When a neutral In vacancy in Zr4InC2Se in P-6m2 (32-atom cell) is calculated with r²SCAN, the DOS near E_F (about ±0.4 eV) is 0.322 states/eV per atom.

When substitutional Ni on the Ca site in orthorhombic Ca2Si (site 4c at 0.15 0.25 0.58) is calculated with r2SCAN with HSE06 band edges, the acceptor ionization energy (-/0) is 0.33 eV and the E_CBM - E(-/0) is 0.38 eV.

When ZnSe (+4.5% uniaxial strain along [110]) is calculated with PBEsol on HSE06 bands + SOC, the isotropically averaged electron mobility μ_e at 300 K is 701.5 cm2/V·s, the μ_e along the stress axis at 300 K is 706.7 cm2/V·s, the average electron mobility perpendicular to the stress at 300 K is 698.9 cm2/V·s, the Tr(μ_h)/3 at T = 300 K is 88.84 cm2/V·s, the hole mobility along the stress direction at 300 K is 55.39 cm2/V·s and the average μ_h normal to the stress axis at 300 K is 105.6 cm2/V·s. Experiment gives unstrained ZnSe (F-43m) an electron mobility of 600 cm²/(V s) (295 K). Experiment gives unstrained ZnSe (zincblende, F-43m) a hole mobility of 28 cm²/(V s) (300 K, intrinsic).

We ran DFT-LDA on Ba2Ni2Pt in P-3m1 and found that its DOS near E_F (about ±0.4 eV) is 0.865 states/eV per atom and its ΔE_mix vs. P-3m1 Ba2Ni3 and P-3m1 Ba2Pt3 is -78.56 meV atom⁻¹.

When TiSiC2 in No. 115 is calculated with WC, the calculated E_gap (HOMO-LUMO) is 0.197 eV.

We ran r2SCAN+U on Ba2FeTeO6 in I4/mmm and found that its V/N is 13.8 Å³/atom.

When CrAl2ScN in No. 123 (on the lattice of CrFe2ScN) is calculated with r²SCAN, the DOS near E_F (about ±0.4 eV) is 0.683 states/eV per atom, the spin polarization near the Fermi level is -18.03 % and the maximum local spin moment is 2.251 Bohr magnetons.

When the (20-21) surface of ZrTiCrMn3 in P63mc is calculated with r²SCAN, the γ_surf is 1.95 J/m2.

When AgGa5Sn in P4/mmm is calculated with r²SCAN, the real part of the relative permittivity at 633 nm is -36 and the imaginary part of the dielectric constant at a wavelength of 633 nm is 22.

When TiSnO4 in No. 109 is calculated with r²SCAN (remark: signs depend on the cell's orientation), the e15 component of the piezoelectric stress tensor is 0.50 C/m2, the e31 component of the piezoelectric stress tensor is 0.27 C/m2 and the e33 component of the piezoelectric stress tensor is 0.15 C/m2.

When InAlO3 in No. 160 is calculated with HSE, the calculated E_g (direct) is 4.18 eV and the calculated energy gap including spin-orbit interaction is 3.93 eV.

We ran the study of a defect (r2SCAN, along one configuration coordinate) on substitutional K on the Ba site in tetragonal BaO2 and found that its defect emission linewidth (FWHM) at T = 300 K is 0.81 eV and its defect Huang-Rhys factor S is 14.2.

When spinel CdCr2S4 in Fd-3m is calculated with RPBE, the spin moment per Cr atom is 2.78 Bohr magnetons. Experimentally, it has an ordered moment of 3 μB (normal cubic spinel, single crystal, for Cr, 2 K, SQUID magnetometry).

We ran r²SCAN on PbMoO4 in No. 14 and found that its magnetic moment is 0.00 μ_B/atom.

We ran r2SCAN+U on BiCrHfO6 in No. 102 and found that its maximum spin moment within an atomic sphere is 2.41 Bohr magnetons and its altermagnetic stabilisation energy, min E_other − min E_AM is -0.6 meV per magnetic atom.

We ran r²SCAN on Ti5C4O in R-3m and found that its high-energy cut-off of the phonon spectrum is 90 meV.

We ran GGA-PBEsol on In3AlN3As in No. 6 (+2.4% biaxial strain in the (100) plane) and found that its strain energy per atom is 12.29 meV atom⁻¹ and its average in-plane normal stress (+ tensile, − compressive) is 4.816 GPa.

When the (102) face of HfSe3 in No. 11 is calculated with r2SCAN+rVV10, the γ_surf is 0.31 J/m2.

We ran r²SCAN on CsVIO6 in P312 and found that its unsigned on-site spin magnetic moment (V, w/ SOC) is 0.70 Bohr magnetons.

When LaMn9Si4 in No. 140 is calculated with r²SCAN, the ΔE_f is -0.35 eV per atom.

We ran r2SCAN+U+rVV10 on Na6NiI8 in Fm-3m and found that its energy above hull (E_hull) is 31 meV atom⁻¹, its mass density is 4.00 g/cm3 and its formation energy with SOC is -1.188 eV per atom.

We ran r2SCAN + SOC on W2NiPt8 in No. 12 and found that its μ_orb of W (spins ∥ b) is -0.003 Bohr magnetons.

We ran r2SCAN+rVV10 on KPt2Se3 in No. 166 (at 600 K) and found that its κ-weighted median phonon group velocity for transport along the least conductive direction is 0.82 km/s and its median lifetime of the phonons responsible for heat conduction along the hardest heat-flow direction is 19 ps.

We ran r2SCANh on Y16CuGa15O48 in No. 2 (remark: the magnetic order is undecided) and found that its largest atomic magnetic moment is 1.08 Bohr magnetons and its saturation magnetic polarisation J_s is 0.03 T.